Benchmark for orthorhombic BaBr2 (Pnma)

### Bulk modulus
| source | value | notes |
|---|---|---|
| PBEsol | 28.16 GPa | calculated |
| r2SCAN | 27 GPa | calculated |
| r²SCAN+rVV10 | 30.8 GPa | calculated |
| measured | 38.6 GPa | - |

### Heat capacity at 300 K
| source | value | notes |
|---|---|---|
| PBEsol | 77.1 J/(K mol BaBr2) | calculated |
| measured | 77 J/(mol K) | heat capacity, 298 K |

### Entropy at 300 K
| source | value | notes |
|---|---|---|
| PBEsol | 148.9 J/(K mol BaBr2) | calculated |
| measured | 146 J/(mol K) | standard entropy, 298 K |
| measured | 148.5 J/(mol K) | standard entropy, C23, 298 K |
| measured | 146 J/(mol K) | standard entropy, 298 K |
| measured | 146.44 J/(mol K) | standard entropy, 298 K |

### Volume
| source | value | notes |
|---|---|---|
| r²SCAN+rVV10 | 33.57 Å³/atom | calculated |
| PBE0 | 34.86 Å³/atom | calculated |
| PBE | 35.47 Å³/atom | calculated |
| HSE06+D3 | 32.72 Å³/atom | calculated |
| B3LYP | 37.24 Å³/atom | calculated |
| r²SCAN0 | 34.36 Å³/atom | calculated |
| r²SCANh | 34.57 Å³/atom | calculated |
| LDA | 31.2 Å³/atom | calculated |
| revPBE | 38.18 Å³/atom | calculated |
| optB88-vdW | 33.93 Å³/atom | calculated |
| r2SCAN | 34.56 Å³/atom | calculated |
| PBEsol | 32.76 Å³/atom | calculated |
| HSE06 | 34.93 Å³/atom | calculated |
| MACE-MPA-0 (a learned potential that was trained on PBE), at its own relaxed structure and not DFT's | 35.63 Å³/atom | calculated |
| measured | 33.90 Å³/atom | diffraction |

### Density
| source | value | notes |
|---|---|---|
| r2SCAN | 4.76 g/cm³ | calculated |
| PBE | 4.64 g/cm³ | calculated |
| rev-vdW-DF2 | 4.9 g/cm³ | calculated |
| r²SCAN+rVV10 | 4.9 g/cm³ | calculated |
| PBEsol | 5.023 g/cm³ | calculated |
| measured | 4781 kg/m³, or 4.781 g/cm³ | 297 K |
| measured | 4.79 g/cm³ | - |
| measured | 4.886 g/cm³ | orthorhombic |
| measured | 4.78 g/cm³ | printed as specific gravity |

### Cohesive energy
| source | value | notes |
|---|---|---|
| r2SCAN | 4.11 eV/atom | calculated |
| diffusion Monte Carlo, on the r²SCAN+rVV10 structure | 4.22 eV/atom | calculated |
| r²SCAN+rVV10 | 4.29 eV/atom | calculated |
| AFQMC, on the r²SCAN+rVV10 structure | 4.15 eV/atom | calculated |
| PBE | 3.79 eV/atom | calculated |
| RPA, on the r²SCAN+rVV10 structure | 3.95 eV/atom | calculated |
| the RPA on formation and cohesion (on r²SCAN's orbitals) | 3.95 eV/atom | calculated |
| diffusion Monte Carlo on cohesion (with LDA's fixed nodes) | 4.24 eV/atom | calculated |
| measured | 4.04 eV per atom | heats of formation |
| measured | 275.8 kcal/mol, or 3.987 eV per atom | - |

### Formation energy
| source | value | notes |
|---|---|---|
| r²SCAN+D4 | -2.558 eV/atom | calculated |
| r2SCAN | -2.547 eV/atom | calculated |
| LAK | -2.53 eV/atom | calculated |
| revPBE+D3 | -2.324 eV/atom | calculated |
| MACE-MPA-0 (a learned potential that was trained on PBE), at its own relaxed structure and not DFT's | -2.217 eV/atom | calculated |
| PBE0 | -2.473 eV/atom | calculated |
| PBE | -2.245 eV/atom | calculated |
| PET-OMATPES (a learned potential that was trained on r²SCAN), at its own relaxed structure and not DFT's | -2.591 eV/atom | calculated |
| the RPA on formation and cohesion (on r²SCAN's orbitals) | -2.57 eV/atom | calculated |
| LDA | -2.28 eV/atom | calculated |
| PBEsol | -2.396 eV/atom | calculated |
| HSE06 | -2.45 eV/atom | calculated |
| RPBE | -2.203 eV/atom | calculated |
| rVV10 | -2.296 eV/atom | calculated |
| measured | -180.4 kcal/mol, or -2.608 eV/atom | formation enthalpy, 298 K |
| measured | -757.2 kJ/mol, or -2.616 eV/atom | formation enthalpy, quoted from a thermochemical compilation |
| measured | -758 kJ/mol, or -2.62 eV/atom | formation enthalpy, PbCl2 type |
| measured | -180.38 kcal/mol, or -2.6073 eV/atom | formation enthalpy, 298 K |